Crystal, Symmetry, Functional, Result, experimental value
BaSn3S4, Pm, HSE06, "calculated smallest direct band-gap energy Eg,dir 1.65 eV", -
CsAg3S2, "C2/m, #12", PBE, "calculated smallest direct band-gap energy Eg,dir 0.49 eV", -
Na3GdCl6, "R-3, #148", PBE, "calculated smallest direct band-gap energy Eg,dir 2.93 eV", -
Ca2Cd2ZnO5, "R-3m, #166", HSE06, "calculated smallest direct band-gap energy Eg,dir 2.77 eV", -
2H-WTe2, P63/mmc, HSE06, "calculated smallest direct band-gap energy Eg,dir 1.36 eV", -
β-silver(I) iodide, "P6_3mc, #186", r2SCAN+rVV10, "calculated smallest direct band-gap energy Eg,dir 1.79 eV", band gap = 2.8 eV
Ca5MgP4, "Pm, #6", r2SCAN+rVV10, "calculated smallest direct band-gap energy Eg,dir 1.83 eV", -
scheelite LuLF, -, r2SCAN0, "calculated smallest direct band-gap energy Eg,dir 11.44 eV; crystallographic density Dx 6.31 g/cm3; E_hull (compound itself excluded from the hull) -21 meV/atom", "band gap = 11.0 eV (scheelite), density = 6.186 g/cm³ (scheelite, 300 K)"
CsCd4As2I3, P-4m2, HSE06, "calculated smallest direct band-gap energy Eg,dir 1.83 eV; calculated band-gap energy (incl. SOC) 1.66 eV", -
Sb2TeSe2, "R-3m, #166", HSE06, "calculated smallest direct band-gap energy Eg,dir 0.82 eV", -
Na4GeO4, P-1, r2SCAN, "calculated smallest direct band-gap energy Eg,dir 3.67 eV", -
GaIr3Se5, "Pmn2_1, #31", HSE06, "calculated smallest direct band-gap energy Eg,dir 0.82 eV", -
orthorhombic calcium zirconium oxide, -, HSE06, "calculated smallest direct band-gap energy Eg,dir 5.66 eV", -
Rb2Na4O3, "P-3m1, #164", HSE06, "calculated smallest direct band-gap energy Eg,dir 2.40 eV", -
zinc selenate (ZnSeO4), "Cmcm, #63", HSE06, "calculated smallest direct band-gap energy Eg,dir 4.58 eV", -
KSrTiNbO6, F-43m, HSE06, "calculated smallest direct band-gap energy Eg,dir 3.10 eV", -